Computed values

HSE06 hybrid DFT gives a F-on-O substitution in calcium ethanedioate (CaC2O4) (Pmna) (site 4h at 0 0.47 0.18) a (0/+) charge transition level above the VBM of 2.81 eV and a (0/+) charge transition level below the CBM of 2.12 eV. HSE06 hybrid DFT predicts that Sr3ZrV2O9 (C2) has a size of the largest magnetic moment inside any vanadium atomic sphere of 0.75 μB. r2SCAN meta-GGA predicts that LaTi4Pd2 (P-3m1) has a ΔHf of -0.2 eV per atom. r2SCAN meta-GGA predicts that YZrAs2 (P4/mmm) has a volume-normalized absorption cross section of a small nanosphere in water (400–700 nm) of 13 μm²/μm³ and a volume-normalized absorption cross section of a small nanosphere in water (700–1350 nm) of 12 μm²/μm³. r2SCAN meta-GGA gives LiEuW2O8 (P2/c) a Eu magnetic moment of 5.93 μB. G0W0 with spin-orbit coupling gives BiSb3Se6 (Pmc21) a calculated energy band gap of 1.2 eV. r2SCAN meta-GGA gives Y2ZrAlN (P4/mmm) a size of the N NMR quadrupolar coupling CQ of 0.544 MHz and a frequency of the uppermost N NQR line of 0.408 MHz. r2SCAN meta-GGA gives Y5Sc4Pt4 (I4/m) a relative change in magnetic moment per unit volumetric strain, (dM/M)/(dV/V) of 2.02 and a B of 83.8 GPa. r2SCAN+rVV10 predicts that a film of Ca3GeO(121) (Imma) on Si(110) (Fd-3m), lattice match 2 has a W_sep of 1.63 J/m2, a minimum distance across the interface d_min of 2.56 Å and a dipole potential step across the interface of -2.84 eV. r2SCAN meta-GGA gives YPd6O8 (Fm-3m) a mean Y Bader volume of 11.7 Å3, a mean Pd Bader volume of 19.8 Å3 and a mean O Bader volume of 10.7 Å3. r2SCAN meta-GGA gives N-diniobium pentoxide(20-1) (terminated by O (out of NbO) over Nb (out of NbO2), 2 O (out of NbO2), Nb (out of NbO) and 2 O) a γ_surf of 0.8 J/m2. r2SCAN meta-GGA predicts that YCrO3 (Pnma) (-0.8% uniaxial strain along [100]) (remark: not the ground state) has an a-axis lattice constant of 5.503 Å, a lattice parameter b of 7.566 Å, a cell parameter along the c axis of 5.265 Å, a D_calc of 5.723 g/cc, a mean nearest-neighbour distance of 2.036 Å and a minimum first-shell coordination distance d_min of Y of 2.230 Å. In the lab, YCrO3 (orthorhombic perovskite, Pnma) shows a = 5.519, b = 7.521, c = 5.232 Å (12 K, Pnma setting, neutron powder diffraction, on the paper's own axes). In the lab, unstrained YCrO3 (Pnma) shows a density of 5780 kg/m³. r2SCAN+rVV10 predicts that HgZnSeS (R3m) (at 300 K) has a κL along a in a single 100 nm grain of 1.7 W/mK, a κL ∥ b (within one 100 nm grain) of 1.7 W/mK and a κL along c in a single 100 nm grain of 0.63 W/mK. r2SCAN+rVV10 gives NaErMgCl6 (P-31c) an ab-plane hole mass of 15 m_e and a hole eff. mass (c direction) of 1.2 m_e. r2SCAN meta-GGA predicts that BaCuAl2 (R3m) (remark: metallic, and in good metals electrons carry most of the heat) has a ratio of bulk to shear moduli (K/G) of 1.74, a longitudinal speed of sound of 4.54 km/s, a transverse sound velocity of 2.59 km/s, a Debye sound velocity vD of 2.88 km/s, a Debye characteristic temperature of 293 K and a κ_min of 0.63 W/mK. r2SCAN meta-GGA gives orthorhombic barium vanadium trisulfide(010) (Cmc21) (terminated by S over Ba) an outward relaxation of surface S atoms relative to the slab center of 0.03 Å.